## Zn$_{3}$In$_{2}$O$_{6}$ in R3m, +3% biaxial strain in the (0001) plane
PET-OMAD-S (machine-learned potential) results
lowest optical phonon at the zone centre (negative if imaginary): 54.79 cm⁻¹

## Li$_{3}$Al in Fm$\bar{3}$m
r2SCAN results
volume: 17 Å³ per atom

## R-3m Sb2Te3(0001) on P-3m1 SrMg2N2(0001)
r2SCAN+rVV10 results
work of separation: 0.50 J/m²
shortest distance across: 3.01 Å
interface dipole: 0.68 eV

## bismuth tetroxide (BiO$_{2}$) in C2/c, -3% biaxial strain in the (100) plane
HSE06 results
volume: 14 Å³ per atom
experimental value: unstrained BiO2 (C2/c): volume = 13.98 Å³/atom (diffraction)

## CsCo$_{3}$Ge$_{4}$ in R$\bar{3}$m
r2SCAN+rVV10 results
volume: 19 Å³ per atom

## TiTaGaC in P$\bar{3}$m1
MACE-MPA-0 (machine-learned potential) results
remark: without LO-TO splitting
highest zone-center phonon frequency: 580 cm⁻¹

## K2NaMnF6 in I4/mmm
r2SCAN with spin–orbit coupling results
magnetic anisotropy constant: 0.85 MJ/m³
magnetic anisotropy energy: 0.75 meV per magnetic atom
magnetic anisotropy field: 6.5 T
magnetic hardness parameter: 3.15
bound on the energy product: 21 kJ/m³
spin magnetisation: 0.33 T

## Ba$_{5}$Pt$_{5}$Zn$_{2}$ in C2/m
r2SCAN results
interband ε2 (0.5 eV): 34
interband ε2 (0.75 eV): 30
interband ε2 (1 eV): 24
interband ε2 (1.25 eV): 17
interband ε2 (1.5 eV): 15
interband ε2 (2 eV): 11

## gadolinium oxyorthosilicate (Gd$_{2}$SiO$_{5}$) in P2$_{1}$/c
PBEsol, at the ground state's structure results
estimated depth of Ce³⁺'s 5d level below the conduction band: 0.65 eV

## ordered YTe$_{0.75}$S$_{0.25}$ in R$\bar{3}$m
r2SCAN+rVV10 results
states at Fermi level with spin-orbit coupling: 0.39 per eV per atom

## MgPt$_{4}$ in Imma
r2SCAN results
reflectance (450 nm): 65 %
reflectance (550 nm): 67 %
reflectance (633 nm): 70 %
reflectance (650 nm): 71 %

## PtSnTe in Pca2$_{1}$
PBEsol results
bulk modulus: 112 GPa